Computed values

Sc2BaP2 [#139]; r2SCAN+rVV10; formation energy -1.29 eV/atom
C14H12CoN8 [P-1]; r2SCAN+rVV10; nearest neighbours (C–H) 1.08 Å; nearest neighbours (N–N) 1.15 Å; nearest neighbours (C–N) 1.33 Å; nearest neighbours (C–C) 1.36 Å; nearest neighbours (Co–N) 1.98 Å
Mn4YP2 [#136]; DFT-r2SCAN; resistivity times mean free path along worst axis 32.6 ×10⁻¹⁶ Ω m²
PdNi3TiZr2As4 [#6]; DFT-r2SCAN; elastic constant (C11) 194 GPa; elastic constant (C12) 104 GPa; elastic constant (C13) 98.5 GPa; elastic constant (C22) 216 GPa; elastic constant (C23) 106 GPa; elastic constant (C33) 245 GPa
podlesnoite (BaCa2C2O6F2), point defect v(O), Wyckoff position 16h (0.2, 0.16, 0.13), at the chemical potential limit most favourable to the defect; r2SCAN with HSE06 band edges (remark: further charges may be stable); formation energy with Fermi level at valence band top (charge +2) -2.54 eV; formation energy with Fermi level at valence band top (charge +1) -0.76 eV; formation energy with Fermi level at valence band top (charge 0) 1.87 eV
zincblende CdTe, (Na(Cd) + P(Te)) complex; DFT-r2SCAN; lowest energy found relative to the nearest pair (charge -2, 5.44 Å apart) -0.41 eV
Cmce Bi2TeO6(010) on P2/c Lu2WO6(100); r2SCAN+rVV10 with HSE06 band edges; valence offset (film less substrate) 1.20 eV; conduction offset (film less substrate) -0.58 eV
LaS2 [P21/c], on the lattice of LaSe2; DFT-HSE06; computed band gap 1.61 eV
BeO [#176], (10-10) face, BeO-terminated, with Be beneath, from the bulk band edges; DFT-HSE06; surface ionization energy 8.47 eV
TiC5H5Cl3 [#11]; r2SCAN+rVV10 shifted to the HSE06 gap; onset of direct absorption at 1 per μm 3.78 eV; computed onset above band gap 0.01 eV; onset of direct absorption at 10 per μm 3.90 eV; direct absorption at 589 nm 0.00 per μm; efficiency of an ideal solar cell 0.5 μm thick by direct absorption 0.3 %
NbSb2 [#12]; r2SCAN + spin-orbit coupling (remark: The undoped crystal's own electrons and holes change the coefficient by 10 μV/K or more up to 10²⁰ per cm³ at 300 K, up to 10²¹ at 600 K and up to 10²¹ at 900 K, and the second set's often at heavier doping and lower temperature too. Those values, of which some even have their sign reversed, hang on the overlap, and on giving electrons and holes the same relaxation time. HSE06 gives these bands no gap); undoped Seebeck coefficient (300 K) -4 μV/K; undoped Seebeck coefficient (600 K) -18 μV/K; undoped Seebeck coefficient (900 K) -19 μV/K
V2Rb3Br9 [#194]; r2SCAN+U+rVV10; net magnetic moment 0.29 μB/atom
AgCu3Sr2P4 [#115]; DFT-r2SCAN; absorption of a small sphere in water (400 to 700 nm) 16 μm²/μm³; absorption of a small sphere in water (700 to 1350 nm) 11 μm²/μm³
NiMn5P6O24 [#146]; r2SCAN+U; formation energy -2.21 eV/atom
ZnCo2Sc3 [#123]; DFT-PBEsol; density 5.604 g/cm³; mean distance to the nearest neighbour 2.691 Å; lattice constant a 3.102 Å; lattice constant c 9.794 Å; mean distance from the Sc site to its first shell of neighbours 2.878 Å
MnBiGeO5 [#15]; r2SCAN+U; sizes of spin moments (with spin-orbit coupling, Mn) 3.32 μB
HgSr2AsP [#36]; r2SCAN+rVV10; computed least direct gap 0.52 eV; computed band gap with spin-orbit coupling 0.52 eV
MgSiO3 [#14]; DFT-PBEsol (remark: without LO-TO splitting); highest zone-center phonon frequency 1128 cm-1; vs expt.: MgSiO3 (R-3): highest zone-centre phonon 802 cm⁻¹ (powder, 293 K, Raman spectroscopy)
Na3ScF6 [P21/c], (001) surface, 4.1 Å film; DFT-PBEsol; surface electron affinity 1.24 eV
AlMgBa [#139], ε = +2% along [110], all other strain components zero; HSEsol; density of states within about 0.2 eV of the Fermi level 0.572 states/eV per atom; energy relative to the unstrained cell 2.201 meV/atom; uniaxial stress, positive in tension 1.055 GPa
Zr3I2Br4 [P3m1]; r2SCAN+rVV10; electron mass (in the ab plane) 0.65 m_e; electron mass (along c) 0.82 m_e
Hf3HgNd3SbO14 [#152]; DFT-r2SCAN; formation energy -3.17 eV/atom
MoSb2S [#12]; DFT-r2SCAN; mean Bader basin volume (Mo) 14.3 Å³; mean Bader basin volume (Sb) 30.0 Å³; mean Bader basin volume (S) 23.3 Å³
ordered Sr0.75Ca0.25Te [#65], T = 600 K; r2SCAN+rVV10; frequency below which heat is carried (50%) 49 cm-1; frequency below which heat is carried (90%) 89 cm-1